Simulation summary

## Au2PdCl4 (space group P-1)
hybrid DFT (HSE06) results
computed least direct gap: 2.25 eV

## Ca2ScAsO6 (space group P21/c)
DFT (r2SCAN) results
electronic permittivity: 4.01
lowest optical vibration at Γ: 139 cm⁻¹
highest vibration at Γ, with the longitudinal shift: 784 cm⁻¹
mean frequency of the polar vibrations: 251 cm⁻¹

## ThCr2Si2-type SrCo2Si2 (space group I4/mmm), on the lattice of LaCo2Si2
DFT-LDA results
density of states within about 0.2 eV of the Fermi level: 0.484 states/eV per atom

## Be (space group P63/mmc)
DFT (PBEsol) results
lattice constant a: 2.262 Å
lattice constant c: 3.550 Å
density: 1.903 g/cm³
mean distance to the nearest neighbour: 2.204 Å
mean distance from Be to its 12 nearest neighbours: 2.233 Å
lab value: a = 2.286, c = 3.589 Å (hcp, single crystal, 300 K, single-crystal energy-dispersive XRD), density = 1.85 g/cm³ (HCP, 298 K)

## Hg2CuMg3Ba3 (space group P-62m)
DFT (PBEsol) results
volume: 30.0 Å³ per atom

## MgI2 (space group P-3m1)
r2SCAN+rVV10 results
exfoliation energy: 10.0 meV/Å²

## GaBiBr4 (space group C2/m)
r2SCAN+D4 results
computed band gap: 2.11 eV

## (0001) BiAs surface (space group R3m)
r2SCAN+rVV10 results
remark: may be polar
surface energy: 0.49 J/m²

## CuYS2 (space group P2_12_12_1)
hybrid DFT (HSE06) results
computed band gap: 2.10 eV

## TiCuLa2O6 (space group P2_1/c)
r2SCAN+U results
magnetic moment: 0.00 μB per atom

## Pt3Nb5 (space group C2)
DFT (PBE) results
volume: 17.1 Å³ per atom

## beta-CrPO4 (space group Cmcm)
r2SCAN+U results
density: 3.93 g/cm³

## Al5MoTi2 (space group P4/mmm)
DFT (r2SCAN) results
volume: 15.5 Å³ per atom

## AlLi5S4 (space group P2_1/m)
DFT (r2SCAN) results
electron effective mass: 0.51 electron masses

## SnTaZrSe6 (space group P3m1), +0.5% uniaxial strain along [11-20]
rev-vdW-DF2 results
computed band gap: 0.00 eV

## In2IBr (space group Pmma)
DD-RSH-CAM with spin-orbit coupling results
computed excess of the least direct gap over the band gap by DD-RSH-CAM: 0.12 eV

## Pt2MgSr2 (space group Immm)
DFT (r2SCAN) results
formation energy: -0.83 eV per atom

## TaO5P (space group Pnma)
DFT (r2SCAN) results
volume: 14.6 Å³ per atom
lab value: TaO5P (P21/c): volume = 14.08 Å³/atom (diffraction)

## β-tin-type InSb
r2SCAN+rVV10 results
magnetic moment: 0.00 μB per atom

## TaHgS2 (space group P-6m2)
DFT (r2SCAN) results
density: 8.20 g/cm³
cohesive energy: 4.47 eV/atom
states at Fermi level: 0.55 per eV per atom

## NbN (space group P-62m)
DFT (r2SCAN) results
resistivity from phonons at 300 K (in the basal plane): 13.95 μΩ cm
resistivity from phonons at 300 K (along c): 15.64 μΩ cm
electron-phonon coupling constant λ: 0.129
electrons' mean free path at 300 K: 27.01 nm
lab value: NbN (fcc, Fm-3m): resistivity = 78 μΩ cm; NbN (phase not stated): resistivity = 78 μΩ cm, electron–phonon coupling constant = 0.95 (femtosecond pump-probe reflectivity)

## cubic CdF2
HSE06@PBE results
computed band gap: 5.10 eV
lab value: band gap = 7.8 eV (an indirect gap, at an unstated temperature)

## WRuN (space group P4/nmm)
DFT (PBEsol) results
lowest optical phonon at the zone centre (negative if imaginary): 83.10 cm⁻¹

## Tl2Ge2SiO5 (space group C2)
hybrid DFT (HSE06) results
computed band gap: 2.14 eV